Calculated properties

Q: What does r²SCAN+U+rVV10 give for LiCaMnCl5 (C2/c, no. 15)?
A: The maximum spin moment within an atomic sphere is 4.34 μB.

Task: estimate the r²SCAN with HSE06 band edges result for Al vacancy in Ga3AlP4 (I-42m) (remark: further charges may be stable).
Answer: zero-phonon transition energy for electron capture by the q = -1 defect 1.47 eV, reorganisation energy λ for electron capture by a centre of charge -1 0.16 eV, ⟨ħω⟩ (e⁻ capture, initial q = -1) 26 meV, HR factor S, lower limit (e⁻ capture, charge state -1) 6.2, classical energy barrier to non-radiative electron capture by the defect in charge state -1 2.71 eV and emission peak energy for radiative electron capture in charge state -1 1.31 eV

Task: estimate the r²SCAN+SOC result for YbAgBi (P63mc, no. 186) (remark: The undoped crystal's own electrons and holes change the coefficient by 10 μV/K or more up to 10²¹ per cm³ at 300 K, up to 10²¹ at 600 K and up to 10²¹ at 900 K, and the second set's often at heavier doping and lower temperature too. Those values, of which some even have their sign reversed, hang on the overlap, and on giving electrons and holes the same relaxation time. r2SCAN can close a real gap).
Answer: Seebeck coefficient along a at zero doping and T = 300 K -61 uV/K, Seebeck coefficient along a at zero doping and T = 600 K -78 uV/K, Seebeck coefficient along a at zero doping and T = 900 K -81 uV/K, intrinsic Seebeck coefficient along the c axis at room temperature -42 uV/K, intrinsic Seebeck coefficient along the c axis at 600 K -73 uV/K and intrinsic Seebeck coefficient along the c axis at 900 K -92 uV/K

Q: What does HSE06 hybrid DFT give for Ca48Ge7SiO64 (Fm-3m)?
A: The calculated electronic band gap is 4.26 eV.

Task: estimate the r²SCAN and r²SCAN+rVV10 result for Cs2AgSbCl6 double perovskite (Fm-3m).
Answer: high-frequency dielectric constant 4.21, ionic dielectric constant 6.33, refractive index 2.05, birefringence Δn 0.000, reflectivity below the band gap 0.119 and electronic polarizability α_e 36.9 Å³ per formula unit

Q: What does r2SCAN meta-GGA give for AgAl5 (Pmmm, no. 47)?
A: The color coordinate L* is 93, the CIELAB a* is 1, the colour coordinate b* is -1 and the C* (CIELAB color) is 1.

Q: What does r2SCAN meta-GGA give for the inner-shell 2p electrons of Ca atoms in TlCaCo2Cl8 (P-1, no. 2) (reference: calcium, in space group 225)?
A: The binding energy relative to the valence band maximum is 345.30 eV, the shift in binding energy is -0.90 eV, the initial-state shift is -2.72 eV and the final-state part of the XPS binding energy shift is 1.82 eV.

Q: What does r²SCAN+U give for Bi2NiO6 (P42/mnm) (remark: may be too low, without LO-TO splitting)?
A: The high-frequency edge of the phonon DOS is 670 cm^-1.

Task: estimate the r2SCAN meta-GGA result for the (110) surface of La2IrTa3O12 (P21) (remark: may be polar).
Answer: specific surface energy 1.44 J m⁻²

Task: estimate the DFT (PBEsol) result for Li2CdGeS4 (Pmn21, no. 31).
Answer: formation energy -0.86 eV/atom

Q: What does r2SCAN meta-GGA give for CuZn4Al (Fmmm, no. 69)?
A: The stiffness matrix element C44 is 40.3 GPa, the stiffness matrix element C55 is 33.9 GPa and the stiffness matrix element C66 is 6.5 GPa.

Task: estimate the r2SCAN meta-GGA result for Sr2Pd6SnP (R-3m, no. 166).
Answer: interband ε_2 at 0.5 eV 53, interband ε_2 at 0.75 eV 38, interband ε_2 at 1 eV 24, interband ε_2 at 1.25 eV 14, interband ε_2 at 1.5 eV 13 and interband ε_2 at 2 eV 17

Task: estimate the DD-RSH-CAM with spin-orbit coupling result for Cd2SnTe3 (R3m, no. 160).
Answer: calculated electronic band gap 1.23 eV

Q: What does r²SCAN with HSE06 band edges give for a vacant magnesium site (Va_Mg) in majindeite (Mg2Mo3O8) (Wyckoff site 2b, x = 1/3, y = 2/3, z = 0)?
A: The (1−/2−) charge transition level above the VBM is 1.49 eV and the (1−/2−) charge transition level below the CBM is 1.49 eV.

Task: estimate the r²SCAN+SOC result for KLaPdO3 (C2/m, no. 12) (remark: The undoped crystal's own electrons and holes change the coefficient by 10 μV/K or more up to 10¹⁹ per cm³ at 600 K and up to 10²⁰ at 900 K, and the second set's often at heavier doping and lower temperature too. Those values, of which some even have their sign reversed, hang on the gap, and on giving electrons and holes the same relaxation time. r2SCAN usually makes a gap too narrow. HSE06 gives these bands a gap of 2.19 eV).
Answer: intrinsic thermopower at 600 K with a scattering rate proportional to the density of states -614 uV/K and intrinsic thermopower at 900 K with a scattering rate proportional to the density of states -434 uV/K

Task: estimate the r2SCAN meta-GGA result for ordered Ba2.5Sr2.5Mg (C2/m, no. 12).
Answer: formation energy 0.02 eV/atom

Task: estimate the r2SCAN meta-GGA result for RbKAuBi (P21/m) (remark: doubtful).
Answer: static dielectric constant κ 13.2

Task: estimate the Stillinger-Weber (force field) result for Cd3Zn3S2Te3Se (Pm).
Answer: G_Hill 27.90 GPa, aggregate Young's modulus Y (VRH) 72.74 GPa, Γ-point frequency of the computational cell's topmost phonon branch 410.9 cm^-1, ΔE_mix vs. Pm Cd3Zn3S2Se4 and Pm Cd3Zn3S2Te4 -3.426 meV/atom, Poisson's ratio ν_H in the Hill approximation 0.303 and speed of sound (longitudinal, polycrystalline) 4.257 km/s

Q: What does r2SCAN meta-GGA give for BaCr2S4 (Pmmn, no. 59) (at a temperature of 600 K)?
A: The κ_lat is 3.0 W m-1 K-1, the monoisotopic lattice thermal conductivity is 3.1 W m-1 K-1, the polycrystalline lattice thermal conductivity (100 nm grain size) is 2.5 W m-1 K-1, the phonon thermal diffusivity D_ph is 1.7 mm²/s, the isochoric volumetric heat capacity is 1.77 MJ/(m³ K) and the mode-heat-capacity-weighted average anharmonic linewidth as a percentage of frequency is 1.9.

Q: What does vdW-DF2 give for titanium oxybromide (TiOBr) (Pmmn, no. 59)?
A: The a-axis lattice constant is 3.608 Å, the unit cell dimension b is 3.831 Å and the cell parameter along the c axis is 8.783 Å.
Measurements on it find a = 3.485 Å (short in-plane axis, on the paper's own axes).

Q: What does r2SCAN meta-GGA give for Dy on an InGaAs2(001) substrate?
A: The energy per unit interface area is -3.67 J m⁻².

Q: What does r²SCAN with HSE06 band edges give for arsenic substituting for phosphorus (As_P) in SrGe2P2 (P42mc, no. 105) (Δμ at the growth limit of lowest defect ΔH_f)?
A: The defect formation energy at the valence band maximum (q = 0) is 0.07 eV.

Task: estimate the r2SCAN meta-GGA result for Pd7GaTe2 (I4/mmm).
Answer: incompressibility 132 GPa

Task: estimate the r2SCAN meta-GGA result for the (0001) surface of LiZrSe2 (P-3m1).
Answer: specific surface energy 0.53 J m⁻²